Computed values

* Zn₁₀PdNi (space group Imm2, orthorhombic): MACE-MPA-0 (machine-learned potential) atomic volume 14.0 Å³ per atom
* KScIn2Br6 (space group R-3): r2SCAN+rVV10 hole effective mass in the ab plane 2.8 m0, c-axis hole mass m_h,c 4.6 m0
* Al2CS (space group P-4m2), Si on Al's site: HSE06 (1+/0) level relative to the valence band maximum 1.15 eV, (1+/0) level's depth below the conduction band minimum 0.04 eV
* Na2NiGaO4 (space group P2/m): r2SCAN+U magnitude of the Ga quadrupole coupling constant 31.2 MHz, maximum gallium nuclear quadrupole resonance (NQR) frequency 15.7 MHz
* Ba2MnTeO6 (space group Fm-3m), +1.5% biaxial strain in the (001) plane: PBE0 (remark: not the ground state) lowest q = 0 optical phonon frequency ν_opt (minus sign if imaginary) 85.71 1/cm
* CaP₃ (space group C2/m, monoclinic): r2SCAN elastic modulus c44 33.4 GPa, elastic modulus c55 29.6 GPa, elastic modulus c66 19.6 GPa, elastic modulus c15 10.1 GPa, elastic modulus c25 10.2 GPa, elastic modulus c35 -0.2 GPa
* K₂TeI₆ (space group I4/m, tetragonal), keeping the K₂TeAt₆ lattice: r2SCAN theoretical bandgap 1.85 eV; vs experiment: unstrained K2TeI6 (P21/c): optical gap = 1.38 eV (optical)
* Rb₃BS₃ (space group P2₁/c, monoclinic): r2SCAN+rVV10 elastic modulus c44 10.0 GPa, elastic modulus c55 9.5 GPa, elastic modulus c66 9.2 GPa, elastic modulus c15 3.2 GPa, elastic modulus c25 6.3 GPa, elastic modulus c35 -2.0 GPa
* Rb₅Ge₂O₆ (space group C2/c, monoclinic): r2SCAN theoretical bandgap 0.00 eV
* CdSb₂S₃Br₂ (space group C2/m, monoclinic): HSE06 theoretical bandgap 2.14 eV
* GaKH (space group R-3m, rhombohedral): r2SCAN ΔH_f -0.25 eV per atom
* BeNaAs (space group P6₃/mmc, hexagonal): DD-r2SCANH theoretical bandgap 2.32 eV